According to r2SCAN, hexagonal ScRuGe [P-62m] has a rigidity modulus of 91 GPa and a Young's modulus E of 229 GPa.

According to r2SCAN, DyCu3Ga2 [P6/mmm] has a mean atomic volume of 15.6 A^3/atom.

At the r2SCAN level, cubic HfCoPdZn [F-43m] shows a d(log moment)/d(log volume) of 1.09 and a K of 157 GPa.

According to r²SCAN shifted to the HSE06 gap, Sc2RhAl [F-43m] has an α at 589 nm (direct transitions only) of 120 per μm and a η_max of an ideal 0.5 μm thick solar cell (direct transitions only) of 13.4 %.

At the r2SCAN level, MnNiSi [Pnma] shows a net magnetic moment μ of 1.02 Bohr magnetons per atom. When it is measured, the saturation moment per atom is 0.8733 μB (saturation magnetization).

At the HSE06 level, the Ge/Si(110) heterostructure with an interfacial Ge or Si atom replaced by Al (2D concentration of 1.59×10¹⁴ atoms per cm²) shows an energy change on moving the impurity from bulk silicon to the interface of -0.59 eV, an energy change on moving the impurity from bulk germanium to the interface of 0.07 eV and an E(impurity in Ge) − E(impurity in Si) of -0.66 eV.

At the r²SCAN+rVV10 with HSE06 band edges level, a PbFCl-type BaHBr(001)/cubic SrTiO3(100) heterostructure shows a band offset VBM(film) − VBM(substrate) of 0.79 eV and a band offset CBM(film) − CBM(substrate) of 1.54 eV.

At the r²SCAN+rVV10 level, orthorhombic CuAg2P [Cmcm] shows a net magnetic moment μ of 0.00 Bohr magnetons per atom.

At the r2SCAN level, triclinic Ca13Nb3Si8O36 [P1] shows a minimum Si–O interatomic distance of 1.59 Å, a minimum Nb–O interatomic distance of 1.86 Å and a minimum Ca–O interatomic distance of 2.19 Å.

According to revTPSS, monoclinic Sr2SnH8 [C2/m] has a mean atomic volume of 14.6 A^3/atom.

At the r²SCAN+rVV10 shifted to the HSE06 gap level, Ba2HfSeS3 [Immm] shows a refractive index na at 589 nm of 2.71, a refractive index nb at 589 nm of 2.80 and a c-axis refractive index at 589 nm of 2.70.

According to r2SCAN, Ga5AlNP5 [Cm] has a mean nearest-neighbour (NN) separation for gallium of 2.168 Å.

According to vdW-DF, rhombohedral Ba2Au3 [R-3m] has a density of states N(E) averaged over approximately EF ± 0.2 eV of 0.490 states/eV per atom.

According to r2SCAN, orthorhombic ZrMoAl [Amm2] has a resistivity–mean free path product along the worst axis of 21.7 ×10⁻¹⁶ Ω m².

At the PBEsol level, tetragonal RhPtNiAl3 [P4mm] shows a C33 of 224.1 GPa, a C44 of 109.0 GPa, a Hill-averaged Poisson ratio of 0.351, a polycrystalline longitudinal elastic wave velocity vl of 5.508 km s⁻¹, a S-wave velocity of the polycrystalline material of 2.639 km s⁻¹ and an elastic Debye temperature θD of 374.9 K.

According to r²SCAN+rVV10, monoclinic BiGeTe3 [C2/m] (remark: without LO-TO splitting) has a highest Γ-point phonon frequency of 170 cm^-1.

At the HSE06 level, O on P's site in KZn4P3 [R-3m] (site 6c at 0 0 0.27) (remark: further charges may be stable) shows a (+1/−1) defect level above the top of the valence band of 1.10 eV and a (+1/−1) defect level below the bottom of the conduction band of 0.09 eV.

According to r2SCAN, ZnMoO4 [P21/c] has an EFG tensor eigenvalue Vzz for Zn of -1.52 ×10²¹ V/m², a ηQ(Zn) of 0.84, a size of the Zn NMR quadrupolar coupling CQ of 4.48 MHz, a maximum zinc nuclear quadrupole resonance (NQR) frequency of 1.22 MHz, an EFG tensor eigenvalue Vzz for Mo of 6.01 ×10²¹ V/m² and a ηQ(Mo) of 0.92.

At the r2SCAN level, orthorhombic Cu2TiS4 [Imma] shows an optical reflectivity R at 450 nm of 32 %, an optical reflectivity R at 550 nm of 43 %, an optical reflectivity R at 633 nm of 47 % and an optical reflectivity R at 650 nm of 46 %.

At the r2SCAN level, tetragonal CaPt3P [P4/nmm] shows an interband imaginary permittivity ε″ at 3 eV of 12 and an interband imaginary permittivity ε″ at 5 eV of 5.6.

According to r2SCAN, triclinic YbMoO4Cl [P-1] (evaluated at temperature T = 300 K) has a median mean free path of heat-carrying phonons of 24 nm, a thermal-conductivity-weighted median phonon group velocity of 2.4 km s⁻¹ and a median lifetime of heat-carrying phonons of 9.3 ps.

According to r²SCAN+rVV10, the 119Sn Mössbauer spectrum of Rb2Sn2(NH3) [P21/c] has a mean isomer shift δ with respect to CaSnO3 or SnO2 of 2.26 mm/s.

At the rVV10 level, monoclinic C4Te6 [P21/c] (at 8 gigapascals) shows a lowest Γ-point phonon frequency excluding acoustic modes (imaginary reported as negative) of 32.35 cm^-1.

At the r²SCAN+rVV10 level, monoclinic Tl3Cr2PaSe6 [C2/m] shows a number of 6s electrons per thallium atom in filled states of 1.8, a band center ε_6s − EF of occupied Tl states of -5.79 eV, a number of 6p electrons per thallium atom in filled states of 1.0, a number of 3d electrons per chromium atom in filled states of 4.7, a band center ε_3d − EF of occupied Cr states of -2.50 eV and a number of 6d electrons per protactinium atom in filled states of 2.7.

At the AM05 level, rhombohedral Zr2C [R-3m] shows a density of states N(E) averaged over approximately EF ± 0.2 eV of 0.538 states/eV per atom, an average vF of 3.839 10⁵ m/s, a Drude plasma energy ħω_p averaged over directions of 3.772 eV, an intraband plasma frequency ωp (E ∥ ab) of 4.140 eV, an ωp ∥ c of 2.899 eV and a product of resistivity and electron mean free path, averaged over directions of 15.53 10⁻¹⁶ Ω m².

At the r2SCAN level, monoclinic La3ThPa2N6 [C2/m] shows an EFG tensor eigenvalue Vzz for Th of 41.3 ×10²¹ V/m², a ηQ(Th) of 0.05, a size of the Th NMR quadrupolar coupling CQ of 3108 MHz and a maximum thorium nuclear quadrupole resonance (NQR) frequency of 932 MHz.

According to r2SCAN, tetragonal LaMgRhSn2 [P4/nmm] has a bulk modulus B of 77 GPa.

At the MS-B86bl level, Mo4N3 [Imm2] shows a density of states N(E) averaged over approximately EF ± 0.4 eV of 0.435 states/eV per atom.

At the r2SCAN level, Mg2Rh3P [R-3m] shows a resistivity–mean free path product along the worst axis of 22.5 ×10⁻¹⁶ Ω m².

According to HSE06, a tetragonal LaVO4(100) slab [I41/amd] (O-terminated, with LaVO2 beneath, from the bulk band edges) has an E_vac − E_VBM of 8.32 eV.

At the r2SCAN level, rhombohedral Sr3MgIrO6 [R-3c] shows a rigidity modulus of 62 GPa and a Young's modulus E of 158 GPa.

At the LDA level, 2H β-GaSe shows a lowest Γ-point phonon frequency excluding acoustic modes (imaginary reported as negative) of 21.84 cm^-1.